Simulation summary

- Zn3Tl2SeS4 (R3m, #160): r2SCAN+rVV10, averaged at 300 K average hole effective mass 1.05 m_e
- CoCs3Cl5 (I4/mcm, #140): PBE density ρ 3.22 g/cc, E_hull (compound itself excluded from the hull) 0 meV/atom, E_coh 3.21 eV per atom
- AlNi2Ce (P63/mmc, #194): r²SCAN formation energy from the elements -0.49 eV per atom
- Fe5Ca3O12 (Pm, #6): the learned potential PET-OMATPES, at its own relaxed structure and not DFT's volume V after geometry optimisation with a machine-learned force field 10.45 A^3/atom, MLIP formation energy (MLIP-relaxed structures) -2.030 eV per atom, formation energy with respect to competing phases, with relaxations and energies from the same ML interatomic potential 39 meV/atom
- Li3MgNCl2 (R3m): r²SCAN V/N 14.6 A^3/atom
- CdZnS2 (P-4m2), at 2 GPa: PBEsol+D3(BJ)+SOC harmonic mean of the directional hole effective masses 0.354 m_e
- Pb2LiCsTe3 (R3m, #160): r²SCAN magnetic moment per atom 0.00 μB per atom
- BeLiSb (F-43m, #216): AFQMC on the volume (with the RPA's size correction and r2SCAN's curve) V0 (AFQMC) 16.65 A^3/atom, auxiliary-field QMC bulk modulus B 62 GPa [experiment: BeLiSb (P63mc): volume = 16.78 Å³/atom (diffraction)]
- Pd2BaAs2 (Fmmm, #69): PBEsol calculated energy gap 0.00 eV [experiment: Pd2BaAs2 (P4/mmm): band gap = 0 eV (a metal, no gap)]
- fcc Ir: r²SCAN λ 0.430, mean free path of electrons at 300 K 8.495 nm [experiment: electron–phonon coupling constant = 0.33 (by McMillan's formula, from Tc and Debye temperature with mu* = 0.13)]
- EuOCl (R-3m, #166): r²SCAN (remark: the magnetic order is undecided) maximum on-site magnetic moment 5.97 μB, net magnetization 1.11 T, energy change from FM to the most stable non-FM ordering 0.1 meV per magnetic atom
- Ni4Ca3O8 (R-3m, #166): r2SCAN+U calculated energy gap 1.23 eV
- GaFeMn3S6 (P63, #173): r²SCAN magnetic moment per atom 0.00 μB per atom
- ordered MnSe0.5S0.5 (P-6m2, #187): r²SCAN maximum on-site magnetic moment 4.27 μB, net magnetization 0.00 T, energy change from FM to the most stable non-FM ordering -199 meV per magnetic atom
- Nd2SbTe3 (Pccm, #49): r2SCAN+rVV10 current spin polarization (I_maj − I_min)/(I_maj + I_min) 0.0 %, rms group velocity of electrons at the Fermi energy 13.12 10⁵ m/s, ħω_p (minimum over directions) 0.58 eV, resistivity–mean free path product 31.9 10⁻¹⁶ Ω m², minimum ρλ over the transport axes 20.5 10⁻¹⁶ Ω m², intraband plasma frequency maximised over crystal directions 5.92 eV
- ordered ZnSnSb0.5P1.5 (Pmm2, #25), pair: P Sb: a learned potential, in random cells that it relaxed and DFT didn't ordering energy ΔE_ord from a machine-learned interatomic potential, in cells optimised with that potential and not with DFT -1 meV/atom